1. LiMoO2(PO4) [Pbcn, No. 60]: r²SCAN ΔH_f -2.3 eV per atom
2. 1L-ScOBr/1L-BiTeBr: r²SCAN+rVV10 E_b 8.82 meV/Å², interface spacing 3.47 angstrom, dipole-induced potential step at the interface -0.00587 eV
3. CoCuAl3 [I4mm, No. 107]: r²SCAN (remark: doubtful: a missing or small moment may come from starting with too little spin, or none) theoretical density 5.271 g/cm3, mean NN distance 2.488 angstrom, a-axis length 2.859 angstrom, lattice constant c 15.68 angstrom, mean Co-site bond distance (CN = 14) 2.666 angstrom
4. ZrTeSe2 [P21/m, No. 11], carriers: both: HSE hole Fermi surface complexity factor (HSE06) 3.9, assured hole complexity factor calculated with the HSE06 hybrid functional 3.9, min[E_VB1(k) − E_VB2(k)] for the top two valence bands near the VBM (HSE06) 0.43 eV, e–h direction contrast at the HSE06 level 95.2, HSE06 max(⟨m_e*⟩, ⟨m_h*⟩) 0.39 mₑ
5. TiGe [P213], on the lattice of CrGe: GGA-PBEsol minimum optical phonon frequency ω_min at the Γ point (imaginary modes negative) 52.76 cm⁻¹
6. BaSm2Se4 [Pnma, No. 62]: r²SCAN+rVV10 shear modulus G 27 GPa, Young's modulus of elasticity 68 GPa
7. half-Heusler TiPtGe [F-43m, No. 216], boron substituting for germanium (B_Ge), Δμ at the growth limit of lowest defect ΔH_f: r²SCAN with HSE06 band edges (remark: further charges may be stable) defect formation energy E^f for a mid-gap Fermi level 2.53 eV
8. Ca3Pt8Ga [R3m, No. 160]: r²SCAN Ca 3d PDOS at E_F (states/eV/Ca atom) 0.16, Pt 5d PDOS at E_F (states/eV/Pt atom) 0.41, Ga 4s PDOS at E_F (states/eV/Ga atom) 0.025, Ga 4p PDOS at E_F (states/eV/Ga atom) 0.37
9. SnHfMoS6 [P3m1, No. 156]: PBEsol+SOC DOS near E_F (about ±0.2 eV) 0.209 states/eV per atom
10. MgIn3N4 [P-43m]: r²SCAN+rVV10, from the Fermi surface mean plasma frequency 2.89 eV
11. La2Co4SiGeN2 [Amm2, No. 38], spin-unpolarized: GGA-PBEsol a-axis length 6.760 angstrom, unit-cell parameter b 3.790 angstrom, lattice constant c 10.78 angstrom, theoretical density 7.726 g/cm3, mean NN distance 2.068 angstrom
12. Ta6V2Pd [Immm, No. 71], under uniaxial strain of +0.5% in the [010] direction: HSE volume per atom 17 Å³/atom
13. FeO [Cmcm]: DFT-LDA DOS near E_F (about ±0.4 eV) 0.827 states/eV per atom, largest local magnetic moment (spin contribution) 3.222 Bohr magnetons [measured: FeO (Fm-3m): ordered moment 4.03 μB (for Fe, for the composition Fe₀.₉₉O, at 8 K, by neutron diffraction, on a powder)]
14. VNi15Sb4 [P4/mmm]: r²SCAN V 3d PDOS at E_F (states/eV/V atom) 1.25, Ni 3d PDOS at E_F (states/eV/Ni atom) 0.81, Sb 5s PDOS at E_F (states/eV/Sb atom) 0.022, Sb 5p PDOS at E_F (states/eV/Sb atom) 0.55
15. La8Ir4In [C2/m, No. 12]: r²SCAN mean net atomic charge of La from Bader analysis 1.18 e, mean net atomic charge of Ir from Bader analysis -1.97 e, mean net atomic charge of In from Bader analysis -1.53 e
16. monoclinic Ta2O5 (100) on a monoclinic ScAl3N4 (010) [wurtzite (11-20)] substrate: r²SCAN+rVV10 work of separation 2.73 J m⁻², shortest interatomic distance across the interface 1.86 angstrom, interfacial dipole shift 2.05 eV